DFT results

LaCrSe3 (Pnma) / DFT-r2SCAN / magnetic moment per atom: 0.6 Bohr magnetons per atom
Ni9O8F2 (C2/m) / r2SCAN+U / calculated electronic band gap: 3.3 eV
InNbS2 (#194) / DFT-r2SCAN / calculated electronic band gap: 0.0 eV
SnGeO4 (#65), +1.5% axial strain along [100] at fixed cross-section / rigid-ion Morse (force field) / lowest optical phonon frequency at Γ (imaginary shown as negative): 167.9 1/cm
fluorite-type nickel disilicide / DFT-r2SCAN / density: 4.89 g/cm3 / ΔE vs. competing phases: -30 meV atom⁻¹ / cohesive energy (E_coh): 5.01 eV per atom / total DOS at the Fermi energy: 0.27 per eV per atom; vs experimental value: density = 4.83 g/cm³ (cubic, 298 K)
MgZnO2 (#166), +1.6% axial strain along [1-100] at fixed cross-section / DFT-PBEsol / average nearest-neighbor distance ⟨d_NN⟩: 2.118 Å / shortest O–neighbor distance in the first coordination shell: 2.110 Å / distance from O to its farthest first-shell neighbor: 2.163 Å
ZrBr (zirconium monobromide) (#12) / DFT-PBE / heat of formation: -0.9 eV per atom
anatase titanium dioxide / vdW-DF-cx / cell volume per atom: 11 Å^3/atom; vs experimental value: volume = 11.36 Å³/atom (diffraction)
Sr2ZrGeO6 (I4/m) / G₀W₀@r2SCAN / smallest vertical quasi-particle gap at the G₀W₀ level with an r²SCAN reference: 6.71 eV / difference between the direct and fundamental band gaps (G0W0 from r2SCAN): 0.00 eV
Li2MgCl4 (#65) / DFT-r2SCAN / density: 2.19 g/cm3 / ΔE vs. competing phases: -1 meV atom⁻¹ / cohesive energy (E_coh): 3.55 eV per atom
CaBe2Cl6 (C2/c) / DFT-HSE06 / calculated electronic band gap: 7.0 eV
RbBr3 (rubidium tribromide) (#140), gap: HSE06, wavelength: 589, thickness: 500 / r2SCAN+rVV10 / calculated Kane energy at the minimum direct band gap: 2.34 eV
Ba2SrCr2O8 (#1) / r2SCAN+U / density: 5.03 g/cm3 / ΔE vs. competing phases: 7 meV atom⁻¹
LuNiP (#109) / DFT-r2SCAN / heat of formation: -1.3 eV per atom
BaGeO3 (barium germanate) (#36) / DFT-HSE06 / calculated minimum direct band gap: 5.04 eV / density: 4.86 g/cm3; vs experimental value: BaGeO3 (hexagonal): density = 4.73 g/cm³
impurity atom of magnesium in the Al10Ga26N36 lattice / VASP (PBE+U) / defect energy level relative to the valence band maximum: 0.4290 eV / log₁₀ of the hole capture constant c_p: -4.63 cm³/s / E_em: 2.97 eV / radiative capture coefficient for electrons: 0.667 10⁻¹³ cm³/s
α-quartz germanium dioxide (#154), biaxial ε_∥ = +1%, (0001) plane / DFT-PBEsol / low-frequency dielectric constant: 6; vs experimental value: unstrained GeO2 (phase not stated): static permittivity = 7.44 (in the basal plane, 298 K, infrared)
GaAsO4 (gallium arsenate) (#82), wavelength: 1064 / crystal optics for second-harmonic generation (r2SCAN's bands, shifted to HSE06's gap) / birefringence at 1064 nm: 0.009
Na2Nb4O11 (#35) / DFT (LDA) / magnetic moment per atom: 0.0 Bohr magnetons per atom
Ho2AlGe2 (#127) / PBEsol, at 300 K with vibrations / PBEsol volume at 300 K including vibrational effects: 20.39 Å^3/atom
YTa2Os3 (#99) / DFT-r2SCAN / largest site-resolved magnetic moment: 0.13 Bohr magnetons / volume magnetization μ_0M: 0.02 T / magnitude of the spin polarisation of the Fermi-level density of states: 0.0 % / lowest energy among non-FM spin configurations, referenced to FM: 2 meV per magnetic atom
Rb2Pd3Te4 (#70) / DFT-HSE06 / calculated electronic band gap: 1.0 eV
NaInCl2F2 (#13) / r2SCAN+rVV10 / density: 3.64 g/cm3 / ΔE vs. competing phases: 38 meV atom⁻¹ / cohesive energy (E_coh): 3.63 eV per atom
Zr2BN (#63) / PBEsol, harmonic / lowest Γ-point optical phonon frequency (PBEsol, negative if imaginary): 125 1/cm / highest Γ-point phonon frequency without LO-TO splitting (PBEsol): 761 1/cm / lowest cell-doubling zone-boundary phonon frequency from PBEsol (imaginary frequencies given as negative): 68 1/cm / PBEsol minimum phonon frequency ω_min (negative if imaginary, otherwise set to 0): 0 1/cm / highest phonon frequency calculated with PBEsol: 782 1/cm / PBEsol mean phonon frequency ⟨ω⟩: 366 1/cm